Simulation summary

Q: What does LDA give for HfGeO₄ (Cmmm)?
A: The static k value is 19.3.

Q: What does r2SCAN and HSE06 give for β-Cu₂V₂O₇ (C2/c)?
A: The static k value is 8.3.

Task: estimate the r2SCAN and r2SCAN+rVV10 result for NbO₂I (Pnma).
Answer: static k value 14.3

Q: What does PBEsol give for Ca2NF (Fd-3m)?
A: The static k value is 19.4.

Task: estimate the LDA result for K₂TeI₄ (I4/mmm).
Answer: static k value 8.7

Task: estimate the r2SCAN+D3 result for rhombohedral Sb₂Te₃ (R3̄m).
Answer: static k value 157.0
When Sb2Te3 (R-3m) is measured, the static permittivity is 168 (trigonal, in the basal plane).

Q: What does r²SCAN give for Sr₂Ca₂Mg₂P₂BiSb (Cm) (remark: doubtful)?
A: The static k value is 14.9.

Task: estimate the r2SCAN and HSE06 result for SrPtIrO6 (P312).
Answer: static k value 12.8

Q: What does r²SCAN give for BaSrMgSi2O7 (P21)?
A: The static k value is 7.9.

Q: What does r²SCAN give for Ba₂SrBr₆ (P6̄2m)?
A: The static k value is 10.3.

Task: estimate the r2SCAN and r2SCAN+rVV10 result for α-HIO₃.
Answer: static k value 9.5
As measured, it has a static permittivity of 7.5 (at 1 kHz).

Q: What does r²SCAN give for Zn₃Al₂S₅Se (R3) (ε_biax = -1% in the (0001) plane)?
A: The static k value is 8.0.

Task: estimate the r2SCAN and HSE06 result for NiCN₂ (P6₃/mmc).
Answer: static k value 10.4

Task: estimate the r²SCAN result for KB₃S₅ (P1).
Answer: static k value 6.2

Task: estimate the HSEsol result for TlPbBr₃ (Cmcm).
Answer: static k value 22.3

Task: estimate the r²SCAN result for CuHg₂AlS₄ (I4̄).
Answer: static k value 16.4

Q: What does r2SCAN and r2SCAN+rVV10 give for antifluorite Rb₂O?
A: The static k value is 8.8.

Task: estimate the r2SCAN and r2SCAN+rVV10 result for Y₅AgSe₈ (F4̄3m).
Answer: static k value 11.9

Q: What does PBEsol give for KCuC₂N₂ (R3̄m)?
A: The static k value is 3.7.

Task: estimate the PBEsol result for ZnCdSi₂As₄ (I4̄) (remark: doubtful).
Answer: static k value 15.6

Task: estimate the PBEsol result for α-cristobalite GeO₂ (P4₁2₁2).
Answer: static k value 5.7
As measured, GeO2 (P42/mnm) has a static permittivity of 14.5 (single crystal, in the basal plane, infrared reflectance).

Task: estimate the r2SCAN+U and HSE06 result for Ca3NiMnO6 (R-3c).
Answer: static k value 14.7

Q: What does r²SCAN give for BaB₂GeO₆ (R3̄) (under uniaxial strain of +0.75% in the [0001] direction)?
A: The static k value is 9.7.

Q: What does r2SCAN+D3(BJ)-ATM give for CsIrTe₂ (P3̄m1)?
A: The static k value is 12.5.